We ran r2SCAN+U+rVV10 on Rb₅CrCl₈ [Cmmm] and found that its net spin moment is 0.21 μB/atom.
We ran r²SCAN on P₃N₅ (triphosphorus pentanitride) [Pnnm] and found that its net spin moment is 0.00 μB/atom.
We ran r2SCAN+rVV10 on RbTl₂TcBr₈ [P2/m] and found that its net spin moment is 0.00 μB/atom.
We ran GGA-PBEsol on Ir₄Mn [C2/m] and found that its net spin moment is 0.00 μB/atom.
When ordered InSe₀.₂₅S₀.₇₅ [R3m] is calculated with r2SCAN+rVV10, the net spin moment is 0.00 μB/atom.
When LiZr₆Zn₇ [R3̄] is calculated with r²SCAN, the net spin moment is 0.00 μB/atom.
We ran r²SCAN on EuNi₁₂B₆ [R3̄m] and found that its net spin moment is 0.00 μB/atom.
When Li₃La₂CeS₆ [C2/m] is calculated with r²SCAN, the net spin moment is 0.08 μB/atom.
We ran HSE06 on NbSbO₅ [P2₁/c] and found that its net spin moment is 0.00 μB/atom.
We ran HSE06 on orthorhombic zinc monoarsenide and found that its net spin moment is 0.00 μB/atom.
When CsHgAlSe3 [C2/c] is calculated with r²SCAN, the net spin moment is 0.00 μB/atom.
We ran r2SCAN+rVV10 on SrSbSe₂F [Pca2₁] and found that its net spin moment is 0.00 μB/atom.
We ran r²SCAN on Sc₃Fe₂Ge₃ [Cmcm] and found that its net spin moment is 0.00 μB/atom.
We ran GGA-PBEsol on Mn₂OsSn [F4̄3m] (remark: doubtful) and found that its net spin moment is 0.50 μB/atom.
We ran r²SCAN on Gd2MgTiO6 [P21/c] and found that its net spin moment is 0.00 μB/atom.
We ran r²SCAN on MnFeRuGe [F4̄3m] and found that its net spin moment is 0.00 μB/atom.
When CuMn2O3 [Cm] is calculated with r2SCAN+U, the net spin moment is 0.00 μB/atom.
When SnO₂ (tin dioxide) [Pbcn] is calculated with HSE06, the net spin moment is 0.00 μB/atom.
We ran r²SCAN on L12-ordered CoPt₃ (remark: doubtful) and found that its net spin moment is 0.73 μB/atom. In experiments on CoPt3 (Pm-3m), the saturation moment per atom is 0.7 μB.
When Heusler Co₂NbGa is calculated with r²SCAN, the net spin moment is 0.50 μB/atom. As measured, Co2NbGa (Fm-3m) has a saturation moment per atom of 0.3475 μB.
We ran r²SCAN on Lu2Co3Si5 [C2/c] and found that its net spin moment is 0.06 μB/atom.
We ran r2SCAN+rVV10 on Rb4Sc3UTe8 [R-3m] and found that its net spin moment is 0.19 μB/atom.
We ran r2SCAN+U on BaVO₃ [C222₁] and found that its net spin moment is 0.20 μB/atom.
We ran rVV10 on Fe3CoPd2 [C2/m] and found that its net spin moment is 1.71 μB/atom.
We ran GAM on HfMnCoPt [Pmmm] and found that its net spin moment is 0.97 μB/atom.
When Ag2NiBr6 [P21/c] is calculated with r2SCAN+U+rVV10, the net spin moment is 0.00 μB/atom.
We ran r²SCAN on SrPd₃Zn₂ [P6/mmm] and found that its net spin moment is 0.00 μB/atom.
When Mg₂NiO₃ [P3̄m1] is calculated with r²SCAN, the net spin moment is 0.33 μB/atom.
We ran r2SCAN+U on GaCr2O6 [P42/mnm] and found that its net spin moment is 0.33 μB/atom.
We ran r2SCANh on Cu₁₆CdZn₇Si₈S₃₂ [Cm] and found that its net spin moment is 0.00 μB/atom.
When GdPd₂Ga₃ [P6/mmm] (with the lattice vectors of GdPd₂Al₃) is calculated with HSE06, the net spin moment is 1.19 μB/atom.
When CoRhF₆ [P1̄] is calculated with r2SCAN+U, the net spin moment is 0.00 μB/atom.